First-principles data

Compound	Symmetry	System	lab value	Functional	Remark	Result
hexagonal La2O2S	-	-	formation enthalpy = -1724 kJ/mol (powder, average of compiled experimental values)	optB86b-vdW	-	ΔE_f -3.3 eV/atom
K2Sb4S7	C2/c	-	-	r2SCAN+rVV10	-	ΔE_hull 0.0 meV atom⁻¹; cohesive energy (E_coh) 3.33 eV/atom; density 3.75 g cm⁻³; ΔE_f with SOC -0.663 eV/atom
AlGaCu6Sr2	R-3m	-	-	DFT-r2SCAN	-	mean atomic volume 19 A^3/atom
Cd2MgTe3	Cc	-	-	r2SCAN+rVV10	-	energy spacing of the two uppermost valence bands 0.00 eV
Sn2Ni8Ge	Immm	-	-	DFT-r2SCAN	-	ε_2^inter(3 eV) 7.8; ε_2^inter(5 eV) 7.7
C3H10Cl2N2Pt	Pbcm	-	-	r2SCAN+rVV10	-	Bader volume averaged over N sites 11.1 Å3; Bader volume averaged over H sites 5.2 Å3; Bader volume averaged over Pt sites 20.7 Å3; Bader volume averaged over C sites 8.0 Å3; Bader volume averaged over Cl sites 30.1 Å3
Al7AgSr2	P4mm	-	-	DFT-r2SCAN	-	Sr 4d projected DOS at the Fermi level (states/eV per Sr atom) 0.24; Ag 4d projected DOS at the Fermi level (states/eV per Ag atom) 0.039; Al 3p projected DOS at the Fermi level (states/eV per Al atom) 0.20
PdAg3Zn4	P4/mmm	-	-	DFT-PBEsol	-	softest optical mode frequency at q = 0 (negative if unstable) 64.10 cm-1
Cs2Ag2MgBr6	R-3m	-	-	r2SCAN+rVV10	-	electric field gradient V_zz at Mg -0.122 ×10²¹ V/m²; quadrupole asymmetry parameter for magnesium 0.00; unsigned quadrupole coupling constant (QCC) of Mg 0.586 MHz; highest zero-field quadrupole resonance frequency of the Mg nuclei 0.176 MHz; electric field gradient V_zz at Br 21.3 ×10²¹ V/m²; quadrupole asymmetry parameter for bromine 0.29
MnZrScSi2	C2/m	-	-	r2SCAN+SOC	-	orbital moment μ_L of Zr for b-axis magnetisation -0.003 μ_B
BaPtSe6	P-1	-	-	DFT-PBEsol	doubtful	ε_∞ (isotropic average) 12.00; n_∞ (orientational average) 3.464
MnTl2Cl6	Fm-3m	-	-	r2SCAN+U+rVV10	-	ΔE_hull 46 meV atom⁻¹; density 5.04 g cm⁻³; ΔE_f with SOC -1.113 eV/atom
MoWSe4	P-6m2	-	-	r2SCAN+SOC	The undoped crystal's own electrons and holes change the coefficient by 10 μV/K or more up to 10¹⁸ per cm³ at 900 K, and the second set's often at heavier doping and lower temperature too. Those values hang on the gap, and on giving electrons and holes the same relaxation time. r2SCAN usually makes a gap too narrow. HSE06 gives these bands a gap of 1.27 eV	n_i(600 K) 1.1e+16 cm^-3; n_i(900 K) 5.6e+17 cm^-3
NiCoYSi2	I-4m2	-	-	DFT-r2SCAN	-	plasma frequency ω_p 5.04 eV; r.m.s. Fermi speed 6.15 ×10⁵ m/s; electrical resistivity times electron MFP 12.3 ×10⁻¹⁶ Ω m²; minimum plasma frequency 4.46 eV; ω_p,max 6.02 eV; electrical resistivity times electron mean free path (ρ·λ) for transport along the best axis 8.70 ×10⁻¹⁶ Ω m²
amorphous germanium-selenium-sulfur (13 at.% Ge, 23 at.% Se and 64 at.% S)	-	-	-	DFT-r2SCAN	a learned potential made the glass	static relative permittivity 5.764
C14H14N4O4	P-1	under an applied pressure of 1 GPa	C14H14N4O4 (P-1) at ambient pressure: volume = 9.93 Å³/atom (298 K, diffraction)	PET-MAD-S 1.6+D3(BJ) (machine-learned potential)	-	mean atomic volume 9 A^3/atom
RhGa deposited on α-Ga2O3 (11-20)	-	-	-	r2SCAN with HSE06 band edges	this method failed its lab check	Φ_Bn 0.94 eV; Φ_Bp 3.68 eV
Ba2CuB2O6	C2/m	-	-	DFT-r2SCAN	-	ratio of bulk modulus to shear modulus 2.56; longitudinal speed of sound 4.69 km s⁻¹; shear wave velocity 2.38 km s⁻¹; v_m 2.67 km s⁻¹; Debye temperature θ_D 332 K; minimal lattice thermal conductivity (k_min) 0.92 W/mK
Al3Ni on amorphous Al2O3	-	-	-	DFT-r2SCAN	a learned potential made the glass; this method failed a lab check: effective work function on HfO₂	gate electrode EWF 3.675 eV
FeB-type HfSi(100)	Pnma	terminated by Hf over Si	-	DFT-r2SCAN	-	out-of-plane displacement of outer hafnium atoms (positive away from the slab centre) -0.31 Å
CuP15	P-1	(1-10) surface, ending in 2 P over P, from the bulk band edges	-	r2SCAN+rVV10	-	surface ionisation energy 5.3 eV
AlAg2Ti	P4/mmm	fixed TiCu2Al cell	-	DFT-r2SCAN	-	density of states within about 0.2 eV of the Fermi energy 0.737 states/eV per atom; mean Fermi speed 4.451 10⁵ m/s
rock-salt ScSb	Fm-3m	-	-	r2SCAN+rVV10	-	theoretical bandgap 0.0 eV
LaFClI	R3m	ε_biax = -0.75% in the (0001) plane	-	PET-MAD-S 1.6+D3(BJ) (machine-learned potential)	-	softest optical mode frequency at q = 0 (negative if unstable) 77.91 cm-1